Simulation summary

According to DFT (r2SCAN), BaAgGa [P2₁3, cubic] has a Vzz at the Ba nucleus of -2.89 ×10²¹ V/m², a barium electric field gradient (EFG) asymmetry parameter of 0.00, an absolute value of the nuclear quadrupole coupling constant of barium of 16.5 MHz, a highest Ba NQR frequency of 8.25 MHz, a Vzz at the Ag nucleus of 13.8 ×10²¹ V/m² and a silver electric field gradient (EFG) asymmetry parameter of 0.00.
At the r2SCAN+rVV10 level, Ca₄P₂Te(1 1 0) surface [I4̄2d, tetragonal] (terminated by half a layer of Ca over P, Ca, Te, Ca, P, 2 Ca and P, from the bulk band edges) shows a surface electron affinity of 1.24 eV.
According to DFT (r2SCAN), CrMn₃P₄ [Pm, monoclinic] has a crystal density of 5.11 g/cm3.
According to DFT (r2SCAN), Ti₂Co₂Ir₂GaAl(1 0 0) surface [P4̄m2, tetragonal] (terminated by TiCoIrAl over TiCoIrGa and, on the other side, terminated by TiCoIrGa over TiCoIrAl) has a surface energy γ̄ (mean of top and bottom surfaces) of 2.31 J/m2 and a mean tensile surface stress averaged over in-plane directions of 3.3 N/m.
At the DFT (PBEsol) level, Sn2Si4C5Ge [Pmm2] (at 10 GPa) shows an average volume per atom of 12.5 Å³ per atom.
At the DFT (r2SCAN) level, Ta5Al [Cmmm] shows an average volume per atom of 17.6 Å³ per atom.
According to r2SCAN+U, MgFeF₅ [P2₁/c, monoclinic] has a bulk/shear modulus ratio of 1.60, a longitudinal speed of sound of 5.86 km/s, a shear wave velocity of 3.42 km/s, a Debye sound velocity vD of 3.80 km/s, a Debye temperature of 491 K and a minimum lattice thermal conductivity κ_min of 1.3 W/(m K).
At the DFT (r2SCAN) level, MgRhCu2 [P4/mmm] shows a CIELAB lightness of 81, a CIELAB a* of -2, a b* (CIELAB color) of 4 and a colour coordinate C* (CIELAB) of 4.
According to hybrid DFT (HSE06), N on O's site in SI2O6 [C2/c] (site 8f at 0.22 0.49 0.14) has a donor level (+/0) above Ev of 0.46 eV, a donor level (+/0) below Ec of 2.62 eV, an acceptor level (0/-) above Ev of 1.39 eV and an acceptor level (0/-) below Ec of 1.70 eV.
Experimentally, HfB (phase not stated) has a density of 12.405 g/cm³ (X-ray density). According to DFT (r2SCAN), HfB [Cmcm] has a shear modulus G of 176 GPa, a Young's modulus of 410 GPa, a Poisson ratio of 0.16, a crystal density of 12.2 g/cm3, a modulus of hydrostatic compression of 203 GPa and a universal anisotropic index of 0.14.
At the vdW-DF-cx level, Na2Li2TiS2O2 [C2/m] (remark: doubtful: the gap is so narrow that the bands may be crossed or inverted) shows a calculated band gap Eg of 0.12 eV.
At the DFT (r2SCAN) level, Sr₂ScAu₄Ga₃ [P4̄m2, tetragonal] shows an optical absorption per unit volume of a small spherical particle in water between 400 and 700 nm of 22 μm²/μm³ and an optical absorption per unit volume of a small spherical particle in water between 700 and 1350 nm of 5.5 μm²/μm³.
According to r2SCAN + SOC, Ba₂SiN₂ [Cmce, orthorhombic] (remark: The undoped crystal's own electrons and holes change the coefficient by 10 μV/K or more up to 10²⁰ per cm³ at 300 K, up to 10²⁰ at 600 K and up to 10²¹ at 900 K, and the second set's often at heavier doping and lower temperature too. Those values, of which some even have their sign reversed, hang on the overlap, and on giving electrons and holes the same relaxation time. r2SCAN can close a real gap) has an undoped conductivity σ divided by scattering time τ at room temperature of 11 ×10¹⁸ per Ω m s, an undoped conductivity σ divided by scattering time τ at 600 K of 20 ×10¹⁸ per Ω m s and an undoped conductivity σ divided by scattering time τ at 900 K of 27 ×10¹⁸ per Ω m s.
At the r2SCAN+rVV10 level, C₁₅H₁₄Cl₂ [P1̄, triclinic] shows an effective mass of holes at 11° to the b-axis of 6.5 m_e and a hole eff. mass (17° from [101̄]) of 16 m_e.
At the DFT (r2SCAN) level, La₄Pd₂N [C2/m, monoclinic] shows a bulk resistivity times mean free path along the axis where the product is largest of 43.7 ×10⁻¹⁶ Ω m².
According to r2SCAN+rVV10, NH₄HF₂ [Pmna, orthorhombic] has a first-neighbor distance r(N–H) of 1.03 angstrom and a first-neighbor distance r(H–F) of 1.14 angstrom.
At the hybrid DFT (HSE06) level, Tl31Cu(P2O7)8 [P3] shows a calculated Eg (with SOC) of 2.85 eV.
At the HSE06 + SOC level, AgCuCdGeSe₄ [I4̄, tetragonal] shows an undoped Seebeck coefficient at 600 K of -472 μV K⁻¹ and an undoped Seebeck coefficient at 900 K of -303 μV K⁻¹.
At the r2SCAN+rVV10 level, C₂₄H₄₀N₂Si₂ [P1̄, triclinic] shows a mean Bader charge on nitrogen atoms of -1.30 e, a mean Bader charge on hydrogen atoms of 0.02 e, a mean Bader charge on silicon atoms of 2.89 e and a mean Bader charge on carbon atoms of -0.16 e.
At the DFT (r2SCAN) level, Sc(SeO₃)Br [Pnma, orthorhombic] shows a hole effective mass along a of 3.5 m_e, a hole effective mass along the c axis of 4.9 m_e and a mh* (∥ b) of 5.1 m_e.
At the DFT (r2SCAN) level, Ra₂AmReO₆ [Fm3̄m, cubic] shows a plasma frequency of 1.36 eV, a √⟨v_F²⟩ of 2.19 ×10⁵ m/s and an interconnect figure of merit ρλ of 62.5 ×10⁻¹⁶ Ω m².
At the DFT (r2SCAN) level, V_Cs⁰ in CsPO₂F₂ [Pnma, orthorhombic] (Cs-rich limit) shows an unrelaxed defect formation energy of 6.79 eV and a net moment change of 1 μB.
According to DFT (r2SCAN), AuInSn [F4̄3m, cubic] has an elastic stiffness c44 of 16.27 GPa, an isotropic Poisson ratio (VRH) of 0.393, a longitudinal sound velocity vl (polycrystalline) of 3.129 km/s, a polycrystalline transverse sound velocity of 1.315 km/s and a Debye characteristic temperature from elastic data of 152.6 K.
According to DFT (r2SCAN), Ta3Ge [P42/n] has a mean Ta on-site force constant of 210 N/m and a mean Ge on-site force constant of 247 N/m.
According to DFT (r2SCAN), La₂Rh₅B₄(0 1 0) surface [Fmmm, orthorhombic] (terminated by 2 B over 4 Rh and, on the other side, terminated by La₂Rh over 2 B) has a surface energy γ̄ (mean of top and bottom surfaces) of 1.69 J/m2 and a mean tensile surface stress averaged over in-plane directions of 1.1 N/m.
At the DFT (r2SCAN) level, Zn8Si [I4/mmm] (remark: elastically unstable) shows a crystal density of 7.03 g/cm3.
According to r2SCAN+rVV10 with HSE06 band edges, Au(111) on La2SiO5(100) (X1 oxyorthosilicate structure) has an electron Schottky barrier of 3.74 eV.
According to DFT (PBEsol), ScTlCu₂O₄ [P6̄m2, hexagonal] ((2+2) SL) has an average volume per atom of 13.8 Å³ per atom.
According to DFT (r2SCAN), Rb₆KO [C2/c, monoclinic] has a heat of formation of -0.41 eV atom⁻¹.
According to PET-OMat-S (machine-learned potential), hexagonal Mn3Ge [P63/mmc] (+1.6% biaxial strain in the (0001) plane) has a lowest zone-centre optic mode frequency (negative when imaginary) of 94.91 cm^-1.
According to a fit to the RPA's screening (on r2SCAN's bands), Cd3AsI3 [Cmc21] has a screening wavenumber of 1.12 Å⁻¹.
Experiment gives AlZr3 (Pm-3m) a volume of 21.18 Å³/atom (diffraction). According to DFT (PBEsol), AlZr₃ [Pmm2, orthorhombic] has an average volume per atom of 20.7 Å³ per atom.